{"formula": "Li4BaCu3F12", "sg": "Im-3", "xc": "r2SCAN shifted to the HSE06 gap", "E_onset (direct absorption, α = 10/μm) [eV]": 7.84, "direct absorption coefficient at 589 nm [per μm]": 0.00, "theoretical maximum power conversion efficiency of a 0.5 μm thick solar cell from direct absorption [%]": 0.0}
{"formula": "Br2 I4 Rb2 Zr1", "sg": "I4/mmm, no. 139", "xc": "r2SCAN+rVV10", "bandgap pressure coefficient α_P [meV/GPa]": -66.4, "calculated band gap volume deformation potential [eV]": 0.98, "calculated derivative of the smallest direct gap with respect to ln V [eV]": 1.14, "hydrostatic bulk modulus [GPa]": 14.8}
{"formula": "Cu5 Ga1 Pt6", "sg": "Immm, no. 71", "xc": "r²SCAN", "average QTAIM charge of Pt [e]": -0.49, "average QTAIM charge of Cu [e]": 0.40, "average QTAIM charge of Ga [e]": 0.94}
{"formula": "4H-elemental silver", "sg": "P63/mmc, no. 194", "case": "-1% uniaxial strain along [11-20]", "measured": "unstrained Ag (P63/mmc): volume 18.04 Å³/atom (diffraction)", "xc": "MACE-MPA-0 (machine-learned potential)", "V/N [Å³ per atom]": 18.0}
{"formula": "Al1 Au6 Mo1", "sg": "P4/mmm, no. 123", "xc": "EAM (force field)", "remark": "not the ground state; without LO-TO splitting", "top zone-centre optical mode [cm-1]": 202}
{"formula": "S2 Se1 Y2", "sg": "Immm, no. 71", "xc": "r2SCAN+rVV10 shifted to the HSE06 gap", "n_∞": 2.37, "high-frequency relative permittivity": 5.62, "index of refraction n for 589 nm light": 2.53, "long-wavelength birefringence": 0.113, "birefringence at 589 nm": 0.151, "ν_d": 11}
{"formula": "Mo4 Ta1 Ti1", "sg": "F-43m, no. 216", "xc": "r²SCAN", "formation energy [eV atom⁻¹]": 0.00}
{"formula": "Ba8InGe2", "sg": "C2/m", "xc": "r²SCAN", "DOS at E_F [per eV per atom]": 0.32}
{"formula": "Al5 Au1 Te8", "sg": "P-42m, no. 111", "case": "at 300 K", "xc": "r2SCAN+rVV10", "median group velocity of heat-carrying phonons along the direction of lowest thermal conductivity [km s⁻¹]": 1.0, "median phonon scattering time for heat-carrying modes in the direction of poorest heat conduction [ps]": 25}
{"formula": "Cu4 Er1 Ge2", "sg": "P42/mnm, no. 136", "xc": "r2SCAN, harmonic", "max. phonon freq. (r2SCAN) [cm-1]": 260, "DFT (r2SCAN) frequency of the lowest-lying period-doubling lattice mode (imaginary taken as negative) [cm-1]": 52, "edge wavenumber ratio ν_high/ν_low for the first gap in the r2SCAN lattice vibration spectrum (1 in the absence of a gap)": 1.03, "1D u_rms(Ge) at 0 K (r2SCAN) [Å]": 0.0401, "mean vibration frequency of germanium atoms with the r²SCAN meta-GGA [cm-1]": 177, "mean force constant of Ge (r2SCAN) [N/m]": 152}
{"formula": "Cr6 N2 Pd1 Pt1", "sg": "Fm-3m, no. 225", "xc": "r²SCAN", "density [g cm⁻³]": 9.657, "average nearest-neighbor distance [Å]": 2.061, "lattice parameter a [Å]": 7.613, "mean nearest-neighbour (NN) distance of platinum for a coordination number of 12 [Å]": 2.692, "mean nearest-neighbour (NN) distance of palladium for a coordination number of 12 [Å]": 2.692}
{"formula": "calcite-type gallium orthoborate", "xc": "vdW-DF-cx", "formation energy [eV atom⁻¹]": -2.22}